DFT results

zinc-blende GaAs, Ga-site Na (Na_Ga), site fraction 1/16
functional: r2SCAN+D3(BJ)
remark: doubtful: the moment doesn't fit the electron count, so bands are partly filled on this k-mesh
net spin magnetization integrated over the cell: 0.889 Bohr magnetons
maximum site-projected spin moment: 0.070 Bohr magnetons

Bi₃LuO₆ (R3̄)
functional: HSE06
computed lowest direct bandgap: 3.58 eV

Ir₄Rh₄Ni (I4/mmm)
functional: r²SCAN
nickel electric field gradient (EFG) asymmetry parameter: 0.00
Rh-site Vzz: 1.64 ×10²¹ V/m²
rhodium electric field gradient (EFG) asymmetry parameter: 0.37

beta-NiS
functional: PBEsol
stiffness matrix element C33: 248.7 GPa
stiffness matrix element C44: 57.69 GPa
VRH Poisson's ratio: 0.294
longitudinal wave velocity of the polycrystalline aggregate: 6.442 km/s
transverse wave speed cT in a polycrystalline solid: 3.482 km/s
Debye temperature from elastic constants: 489.6 K
experiment: NiS (P63/mmc): Debye temperature 373 K (calorimetric, low-temperature heat capacity)

OsLaRb₂O₆ (Fm3̄m)
functional: r²SCAN
E_f: -2.06 eV per atom

columbite CaNb₂O₆(100) grown on hexagonal ZnO(112̄0)
functional: r2SCAN+rVV10
interfacial work of separation: 1.45 J/m2
shortest distance across the interface: 2.03 Å
interfacial dipole energy: -3.72 eV

1L MoSe₂ contacted by Mo(100)
functional: r2SCAN+rVV10
remark: the sheet didn't stay whole
work per unit area to rigidly separate the interface: 2.243 J/m2
monolayer–substrate separation: 2.246 Å
contact work function: 3.916 eV
vacuum-level shift ΔE_vac upon sheet adsorption: 0.603 eV

SiO₂-MgO glass (molar ratio 78:22)
functional: r2SCAN+rVV10
remark: a learned potential made the glass; this method failed its lab check; its conductivities tend to be low
κ at 300 K in the Allen-Feldman model: 0.876 W/mK
thermal diffusivity at 300 K: 0.496 mm²/s

InZnAu₂Ba (I4̄m2)
functional: r²SCAN
ratio of absorption cross-section to particle volume for a small sphere suspended in water at wavelengths of 400 to 700 nm: 24 μm²/μm³
ratio of absorption cross-section to particle volume for a small sphere suspended in water at wavelengths of 700 to 1350 nm: 5.1 μm²/μm³

Bi₂CaTe₄ (R3̄m)
functional: r2SCAN+rVV10 and r2SCAN
ν of the strongest IR band: 55 1/cm
IR intensity of the most intense mode: 675 km/mol
ΣI_IR: 2402 km/mol
wavenumber of the highest-lying longitudinal polar phonon: 221 1/cm

Y3GaC (Pm-3m), electrons
functional: r2SCAN + SOC
remark: The undoped crystal's own electrons and holes change the coefficient by 10 μV/K or more up to 10²⁰ per cm³ at 300 K, up to 10²⁰ at 600 K and up to 10²¹ at 900 K, and the second set's often at heavier doping and lower temperature too. Those values hang on the overlap, and on giving electrons and holes the same relaxation time. r2SCAN can close a real gap. HSE06 gives these bands no gap
peak τ-scaled power factor σS²/τ at 300 K: 5.2 ×10¹⁰ W/(m K² s)
peak τ-scaled power factor σS²/τ at 600 K: 17 ×10¹⁰ W/(m K² s)
peak τ-scaled power factor σS²/τ at 900 K: 30 ×10¹⁰ W/(m K² s)

HfO2 (Pca21), Si on Hf's site
functional: HSE06
(0/-1) level relative to the valence band maximum: 4.85 eV
(0/-1) level's depth below the conduction band minimum: 1.23 eV
(-1/-2) level relative to the valence band maximum: 4.97 eV
(-1/-2) level's depth below the conduction band minimum: 1.12 eV

ZnBa₂TeO₆ (Fm3̄m)
functional: HSEsol
magnetization M: 0.00 μ_B/atom

RuAs₄ (P2₁/c)
functional: r2SCAN shifted to the HSE06 gap
refractive index n (λ → ∞): 4.34
ε∞: 18.8
index of refraction n for 589 nm light: 4.91
Δn(λ → ∞): 0.335
birefringence Δn at 589 nm: 0.428
direct absorption edge (α = 1 μm⁻¹): 0.96 eV

YCo3O6 (C2/m), electrons
functional: HSE06 + SOC
thermoelectric power at 300 K and a carrier density of 1e+18 cm⁻³: -672 μV K⁻¹
thermoelectric power at 300 K and a carrier density of 1e+19 cm⁻³: -475 μV K⁻¹
thermoelectric power at 300 K and a carrier density of 1e+20 cm⁻³: -281 μV K⁻¹
thermoelectric power at 300 K and a carrier density of 1e+21 cm⁻³: -114 μV K⁻¹

AlNbZrC (P6₃mc)
functional: r²SCAN
mean atomic volume: 15.8 Å³ per atom

Ge₂SnSiO₈ (Pmmm)
functional: rigid-ion Morse (force field)
mean atomic volume: 9.7 Å³ per atom

ScBiS₃ (P2₁/m)
functional: r2SCAN+rVV10
remark: without LO-TO splitting
highest phonon wavenumber at q = 0 (without LO–TO splitting): 349 1/cm

Mo₃Ti₅ (Im3̄m)
functional: r2SCAN+rVV10
density of states within about 0.2 eV of the Fermi energy: 1.530 states/eV per atom

C₉H₁₁ClCuN₆ (Pmn2₁)
functional: r2SCAN+rVV10
C11: 29.3 GPa
C12: 9.8 GPa
C13: 8.4 GPa
C22: 84.1 GPa
C23: 10.7 GPa
C33: 16.9 GPa

Sn₃Ge₁₃ (Cm), Sn-site Si (Si_Sn) (site 3 of 3), site fraction 1/6
functional: HSE06
computed energy of the lowest unoccupied state relative to the highest occupied state: 0.034 eV

Fr2HgPoS (P21/m)
functional: r2SCAN+rVV10
energy above hull (E_hull): 0.0 meV/atom
D_calc: 6.56 g cm⁻³
formation energy with SOC: -0.846 eV per atom

AlZn₃Pt₄La₂ (P4̄m2)
functional: r²SCAN
magnitude of e²qQ/h at the Al site: 2.90 MHz
highest NQR transition frequency for Al: 0.869 MHz

C12H10O4S2 (P-1)
functional: r2SCAN+rVV10
average Bader volume of C: 9.3 Å³
average Bader volume of H: 6.0 Å³
average Bader volume of O: 16.0 Å³
average Bader volume of S: 23.3 Å³